DFT results

At the r²SCAN+rVV10 shifted to the HSE06 gap level, Hg3ZnCl8 [R-3m] shows a long-wavelength refractive index of 1.99, an electronic contribution to the dielectric constant of 3.97, a RI at 589 nm of 2.05, a birefringence in the long-wavelength limit of 0.066, a birefringence Δn at 589 nm of 0.071 and a νd of 24.
According to DD-RSH-CAM, orthorhombic GaAl2P2N [Imm2, no. 44] has a theoretical bandgap of 1.6 eV.
According to r²SCAN+rVV10 with HSE06 band edges, a nitrogen-for-selenium substitution (NSe) in příbramite (copper antimony diselenide) [Pnma, no. 62] (Wyckoff 4c, x = 0.12, y = 0.25, z = 0.32, in the chemical potential limit that most favors the defect) has an E_f(q = 0, EF = E_VBM) of 2.69 eV and an E_f(q = -1, EF = E_VBM) of 2.71 eV.
According to r2SCAN, BeP2 [P41212] (at 300 K) has a κ_lat (a axis) of 67 W/(m·K), a κ_lat (b axis) of 67 W/(m·K) and a κ_lat (c axis) of 47 W/(m·K).
According to PET-OMat-S (machine-learned potential), V3Mo3Al2C4 [P-3m1] has a bulk modulus of 199 GPa.
According to PBE0, an aluminum–oxygen divacancy (VAl–VO) in theta-alumina has a complex binding energy for V_Al^× + V_O^•• → (V_Al–V_O)^•• (isolated defects minus complex) of 1.59 eV, a complex binding energy for V_Al′ + V_O^•• → (V_Al–V_O)^• (isolated defects minus complex) of 2.68 eV and a complex binding energy for V_Al′′ + V_O^•• → (V_Al–V_O)^× (isolated defects minus complex) of 3.75 eV.
According to PBEsol, orthorhombic Hg3S2Se [Pmn21, no. 31] (lattice fixed to that of Cd3S2Se) has a theoretical bandgap of 0.0 eV.
At the HSE06 level, wurtzite gallium arsenide [P63mc, no. 186] shows a cell volume per atom of 23 Å³/atom. When GaAs (F-43m) is measured, the volume is 22.59 Å³/atom (diffraction).
At the r²SCAN with HSE06 band edges level, a fluorine-site vacancy (VF) in alpha-calcium pentafluoroaluminate (8f (0.22, 0.02, 0.61)) shows an E_ZPL (hole capture, initial charge 0) of 7.13 eV, an E_rel (h⁺ capture at q = 0) of 2.55 eV, a mean phonon energy ħω for hole capture at q = 0 of 53 meV, a lower-bound Huang-Rhys factor for capture of a hole by the defect with charge 0 of 48.7, a ΔEb (classical, nonradiative hole capture, q = 0) of 2.05 eV and an emission peak energy for radiative hole capture in charge state 0 of 4.57 eV.
At the r2SCAN level, rhombohedral Sr6YSc(BO3)6 [R-3, no. 148] (remark: without LO-TO splitting) shows a highest optical phonon frequency at Γ of 1320 cm^-1.
According to r2SCAN, rhombohedral La2AgZn16 [R3m, no. 160] has a lightness (L*) of 85, an a* of -2, a colour coordinate b* of -1 and a C* (CIELAB color) of 2.
According to M11-L, monoclinic MgCu2GeSeTe3 [Cm, no. 8] has a conduction-band effective mass of 0.40 m_e.